formula	space group	case	method	result	experiment
MnRuAl$_2$	P4/mmm, No. 123	-	PBEsol+DMFT at 600 K with a fixed double counting, paramagnetic	paramagnet's gap by DMFT 0.0 eV; largest instantaneous local moment along one axis by DMFT 2.94 μB; paramagnet's largest lasting local moment along one axis by DMFT 2.58 μB	-
ZB gallium(III) arsenide	-	Hg substitutional on Ga	r2SCAN, against HSE06's band edges	defect's acceptor level, above the valence-band top 0.17 eV; defect's deepest level, from the nearer band edge 0.17 eV	-
CrPd3	Pm-3m	on the lattice of CrRh3	DFT-PBEsol	lowest optical phonon at the zone centre (negative if imaginary) 174.4 cm⁻¹	-
Sc$_2$InGaO$_6$	P$\bar{3}$m1, No. 164	-	DFT-PBEsol	lowest optical phonon at the zone centre (negative if imaginary) 67.26 cm⁻¹; mean electronic relative permittivity 4.798; long-wavelength refractive index (mean over directions) 2.191; birefringence (extraordinary less ordinary index) -0.054	-
SnVO$_4$	P$\bar{4}$2$_1$m, No. 113	-	r2SCAN+U	density 5.92 g/cm³; energy above competing phases 24 meV/atom	-
LaCuGa$_3$	I4mm, No. 107	-	DFT-PBEsol	volume 18.5 Å³/atom	volume = 19.17 Å³/atom (293 K, diffraction)
Y$_3$NiGa$_2$	Pnma, No. 62	-	DFT (r2SCAN)	nearest neighbours (Ni–Ga) 2.51 Å; nearest neighbours (Y–Ni) 2.88 Å	-
Cs$_3$Mg$_2$CdF$_9$	P$\bar{3}$m1, No. 164	-	DFT (r2SCAN)	field gradient Vzz (Mg) 0.067 ×10²¹ V/m²; field gradient's asymmetry (Mg) 0.00; quadrupole coupling size (Mg) 0.320 MHz; highest NQR line (Mg) 0.096 MHz; field gradient Vzz (Cd) -0.97 ×10²¹ V/m²; field gradient's asymmetry (Cd) 0.00	-